{"compound": "orthorhombic Bi4O4TeCl", "space_group": "Cmmm, #65", "method": "r2SCAN+rVV10", "ρ [g/cm3]": 8.99, "E_compound − E_competing phases [meV per atom]": 89, "E_coh per atom [eV/atom]": 3.64, "density of states at the Fermi level [per eV per atom]": 0.22}
{"compound": "rhombohedral NaTlO2", "space_group": "R-3m, #166", "system": "(0001) in-plane biaxial strain of -3%", "method": "DFT-PBEsol", "strain component in the direction normal to (0001) [%]": 2.311}
{"compound": "cubic LiSrIrH6", "space_group": "F-43m, #216", "method": "DFT (LDA)", "V/N [Å3/atom]": 10.2}
{"compound": "antifluorite Mg2Si", "system": "+2.4% strain along [111], no Poisson relaxation", "method": "rSCAN", "E_strain [meV per atom]": 4.523, "longitudinal stress in uniaxial tension (+) or compression (−) [GPa]": 2.786}
{"compound": "tetragonal BaAuO2", "space_group": "P4/mmm, #123", "method": "r2SCAN+rVV10", "V/N [Å3/atom]": 16.7}
{"compound": "orthorhombic CrNbVO6", "space_group": "Cmmm, #65", "method": "r2SCAN+U", "magnetization M [μB/atom]": 0.44}
{"compound": "Ta4Os2B3", "space_group": "Pmma", "method": "DFT-PBE", "ρ [g/cm3]": 16.31, "E_compound − E_competing phases [meV per atom]": 102, "E_coh per atom [eV/atom]": 8.08, "density of states at the Fermi level [per eV per atom]": 0.28}
{"compound": "cubic TiTc", "space_group": "Pm-3m, #221", "system": "species: Si", "method": "DFT (r2SCAN)", "energy released on reacting with solid Si [eV per Si atom]": 1.63, "weight gain in the first step of silicon uptake [%]": 19.3}
{"compound": "orthorhombic Li3TiO3F", "space_group": "Pmn21, #31", "method": "DFT (r2SCAN)", "ρ [g/cm3]": 2.59, "E_compound − E_competing phases [meV per atom]": 127, "E_coh per atom [eV/atom]": 5.17}
{"compound": "ZrOs2", "space_group": "P63/mmc", "method": "PET-OMAD-S (machine-learned potential)", "polycrystalline shear modulus in the Voigt-Reuss-Hill approximation [GPa]": 75.83, "isotropic Young's modulus in the Voigt–Reuss–Hill (VRH) scheme [GPa]": 207.6, "elastic stiffness coefficient c11 [GPa]": 388.0, "elastic stiffness coefficient c12 [GPa]": 216.1, "elastic stiffness coefficient c13 [GPa]": 201.5, "elastic stiffness coefficient c33 [GPa]": 357.4}
{"compound": "monoclinic LiAlSiS4", "space_group": "Pc, #7", "method": "hybrid DFT (HSE06)", "calculated band gap [eV]": 4.52}
{"compound": "tetragonal Ca3PH2Br", "space_group": "P4/mmm, #123", "method": "DFT (r2SCAN)", "ρ [g/cm3]": 2.22, "E_compound − E_competing phases [meV per atom]": 205}
{"compound": "hexagonal NaMo3S3(0001) slab", "space_group": "P63/m, #176", "system": "t_film = 4.4 Å", "method": "DFT-PBE", "remark": "doubtful: the gap is so narrow that the bands may be crossed or inverted", "calculated band gap [eV]": 0.10}
{"compound": "trigonal Rb2O", "space_group": "P-3m1, #164", "method": "rev-vdW-DF2", "calculated smallest direct band-gap energy Eg,dir [eV]": 0.74}
{"compound": "tetragonal LaAlSi", "space_group": "I41md, #109", "method": "DFT-PBE", "bulk elastic modulus [GPa]": 79}
{"compound": "BiScO3", "space_group": "I4/mcm", "method": "DFT (r2SCAN)", "hole effective mass mh* harmonically averaged over directions [m_e]": 0.841}
{"compound": "rhombohedral CsLa2H2S2", "space_group": "R-3m, #166", "method": "DFT (r2SCAN)", "ρ [g/cm3]": 4.51}
{"compound": "LiVO2(SO4)", "space_group": "Pna21", "method": "r2SCAN+U", "E_f [eV/atom]": -1.96}
{"compound": "cubic Rb2AgBiCl6", "space_group": "Fm-3m, #225", "method": "HSE06+D3", "magnetization M [μB/atom]": 0.00}
{"compound": "beta-BiNbO4", "method": "DFT-PBE", "calculated band gap [eV]": 2.53, "measured": "band gap = 3.36 eV (powder, diffuse reflectance)"}
{"compound": "tetragonal LaPa3As", "space_group": "I4/mmm, #139", "method": "DFT (r2SCAN)", "E_f [eV/atom]": -0.53}
{"compound": "orthorhombic UB2O6", "space_group": "Fmm2, #42", "method": "r2SCAN+rVV10", "E_f [eV/atom]": -2.83, "measured": "UB2O6 (C2/c): formation enthalpy = -2.928 eV/atom (298.15 K, reaction calorimetry)"}
{"compound": "tetragonal Fe2BrF5", "space_group": "P4/nbm, #125", "method": "r2SCAN+rVV10", "FM stabilisation energy against the most favourable competing order [meV per magnetic atom]": -225}
{"compound": "orthorhombic ZnMoTeO6", "space_group": "P21212, #18", "system": "wavelength: 1550", "method": "at 1550 nm, r2SCAN carried to HSE06's gap by Miller's rule", "maximum phase-matched d_eff at 1550 nm [pm/V]": 4.49, "phase-matched figure of merit d_eff²/n³ at 1550 nm [pm²/V²]": 2.34, "powder SHG coefficient at 1550 nm [pm/V]": 3.80, "largest nonlinear optical coefficient d over all directions at 1550 nm with all waves co-polarised [pm/V]": 5.19}